First-principles data

Mg₃Rh₄As (space group Im3̄m) (element: As) was studied in PBEsol, harmonic, where its PBEsol first phonon gap edge ratio (upper/lower, 1 if gapless) equals 1.48, its ZPE (PBEsol) equals 38.4 meV atom⁻¹, its phonon entropy at 298 K calculated with the PBEsol functional equals 233.6 J/(mol K), its As-projected mean phonon frequency from PBEsol equals 146 cm-1, its mean force constant of As (PBEsol) equals 98 N/m and its single-axis r.m.s. vibration amplitude of arsenic at 0 K calculated with the PBEsol functional equals 0.0404 Å. rock salt strontium monoxide (SrO) was studied in PBEsol, where its average linear CTE at room temperature equals 12.82 ×10⁻⁶ K⁻¹, its mean Gruneisen parameter ⟨γ⟩ (300 K) equals 1.634, its isobaric heat capacity at room temperature equals 45.78 J/(mol K) and its absolute entropy at 298.15 K equals 54.90 J/(mol K). In experiments on it, the linear thermal expansion coefficient is 13.3 10⁻⁶/K (273 to 1473 K), the Grüneisen parameter is 1.733 (rock salt, 296 K, thermodynamic, from expansion, bulk modulus and heat capacity), the heat capacity is 45 J/(mol K) (298 K) and the standard entropy is 54.4 J/(mol K) (298.15 K, evaluated compilation). cubic gallium monophosphide (GaP) was studied in PET-OMAD-S (machine-learned potential), where its average linear CTE at room temperature equals 4.882 ×10⁻⁶ K⁻¹, its mean Gruneisen parameter ⟨γ⟩ (300 K) equals 0.635, its isobaric heat capacity at room temperature equals 44.02 J/(mol K) and its absolute entropy at 298.15 K equals 54.12 J/(mol K). Experimentally, GaP (F-43m) has a linear thermal expansion coefficient of 4.7 10⁻⁶/K (sphalerite), a Grüneisen parameter of 0.76 (high-temperature value, thermal expansion), a heat capacity of 43.8 J/(mol K) (cubic) and a standard entropy of 12.5 cal/(mol K) (298 K). AsSeI (space group P3m1) was studied in r2SCAN+rVV10, harmonic, where its edge wavenumber ratio ν_high/ν_low for the first gap in the r2SCAN lattice vibration spectrum (1 in the absence of a gap) equals 1, its zero-point energy (ZPE) calculated with r2SCAN equals 20.3 meV atom⁻¹, its r2SCAN phonon entropy S_ph(298 K) equals 132.0 J/(mol K) and its C_V(298 K) from r2SCAN harmonic phonons equals 72.9 J/(mol K). Cu2InGaO4 (space group R-3m) (temperature: 300) was studied in self-consistent phonons (a learned potential corrected by r2SCAN, on DFT's structure as the potential relaxed it when warm), where its SCPH lattice vibrational free energy at room temperature (r2SCAN-corrected machine-learned force field) equals 25.6 meV atom⁻¹, its vibrational entropy at room temperature from SCPH with an r2SCAN-corrected machine-learning potential equals 183.2 J/(mol K) and its onset temperature of phonon stability (SCPH, ML potential corrected to r²SCAN) equals 0.0 K. Within PET-OMAD-S (machine-learned potential), LuOF (space group R-3m) is found to have a lowest zone-centre optic mode frequency (negative when imaginary) of 98.62 cm-1, an average linear CTE at room temperature of 11.50 ×10⁻⁶ K⁻¹, a mean Gruneisen parameter ⟨γ⟩ (300 K) of 1.582, an isobaric heat capacity at room temperature of 65.16 J/(mol K) and an absolute entropy at 298.15 K of 73.71 J/(mol K). Within r2SCAN, harmonic, at constant volume, MoO3 (space group Cc) is found to have a C_V(298 K) from r2SCAN harmonic phonons of 72.0 J/(mol K). As measured, MoO3 (Pnma) has a heat capacity of 17.6 cal/(mol K) (298 K). Within PET-OMAD-S (machine-learned potential), NbRu₂Al (space group Fm3̄m) is found to have a lowest zone-centre optic mode frequency (negative when imaginary) of 204.7 cm-1, an average linear CTE at room temperature of 6.440 ×10⁻⁶ K⁻¹, a mean Gruneisen parameter ⟨γ⟩ (300 K) of 1.701, an isobaric heat capacity at room temperature of 91.08 J/(mol K) and an absolute entropy at 298.15 K of 102.24 J/(mol K). Within PET-OMAD-S (machine-learned potential), CaBGeH (space group P3m1) is found to have an absolute entropy at 298.15 K of 67.04 J/(mol K). Within PET-OMAD-S (machine-learned potential), orthorhombic iron diselenide (FeSe2) is found to have a lowest zone-centre optic mode frequency (negative when imaginary) of 140.6 cm-1, an average linear CTE at room temperature of 9.122 ×10⁻⁶ K⁻¹, a mean Gruneisen parameter ⟨γ⟩ (300 K) of 1.454, an isobaric heat capacity at room temperature of 69.03 J/(mol K) and an absolute entropy at 298.15 K of 80.10 J/(mol K). In the lab, it shows a heat capacity of 72.9 J/(mol K) (298 K) and a standard entropy of 86.8 J/(mol K) (298.15 K). Within PBEsol, CuAu-ordered GaAlAs2 (space group P-4m2) is found to have a lowest zone-centre optic mode frequency (negative when imaginary) of 83.36 cm-1, an average linear CTE at room temperature of 4.889 ×10⁻⁶ K⁻¹, a mean Gruneisen parameter ⟨γ⟩ (300 K) of 0.628, an isobaric heat capacity at room temperature of 90.92 J/(mol K) and an absolute entropy at 298.15 K of 121.92 J/(mol K). Within PBEsol, fluorite-type PtSn2 (space group Fm-3m) is found to have a lowest zone-centre optic mode frequency (negative when imaginary) of 131.2 cm-1, an average linear CTE at room temperature of 11.51 ×10⁻⁶ K⁻¹, a mean Gruneisen parameter ⟨γ⟩ (300 K) of 2.039, an isobaric heat capacity at room temperature of 75.21 J/(mol K) and an absolute entropy at 298.15 K of 128.52 J/(mol K). RuOs₃Al₄ (space group Im3̄m) was studied in PET-OMAD-S (machine-learned potential), where its average linear CTE at room temperature equals 7.532 ×10⁻⁶ K⁻¹, its mean Gruneisen parameter ⟨γ⟩ (300 K) equals 1.866, its isobaric heat capacity at room temperature equals 179.68 J/(mol K) and its absolute entropy at 298.15 K equals 216.08 J/(mol K). Within PBEsol, SrNi2Ge2 (space group I4/mmm) is found to have a lowest zone-centre optic mode frequency (negative when imaginary) of 71.53 cm-1, an average linear CTE at room temperature of 18.43 ×10⁻⁶ K⁻¹, a mean Gruneisen parameter ⟨γ⟩ (300 K) of 1.908, an isobaric heat capacity at room temperature of 124.15 J/(mol K) and an absolute entropy at 298.15 K of 181.95 J/(mol K). NdAl2Ge2 (space group P-3m1) was studied in PBEsol, harmonic, where its phonon entropy at 298 K calculated with the PBEsol functional equals 160.5 J/(mol K), its lowest phonon frequency at cell-doubling q-points (PBEsol, negative if imaginary) equals 56 cm-1, its GGA-PBEsol frequency of the top Gamma-point phonon excluding the LO shift equals 298 cm-1, its PBEsol mean phonon frequency ⟨ω⟩ equals 183 cm-1, its ZPE (PBEsol) equals 34.0 meV atom⁻¹ and its PBEsol first phonon gap edge ratio (upper/lower, 1 if gapless) equals 1.26. Within PBEsol, quasi-harmonic to first order, at constant pressure, with the electrons' part, if any, YRuSi (space group Pnma) is found to have an isobaric heat capacity C_p at room temperature (PBEsol) of 71.1 J/(mol K).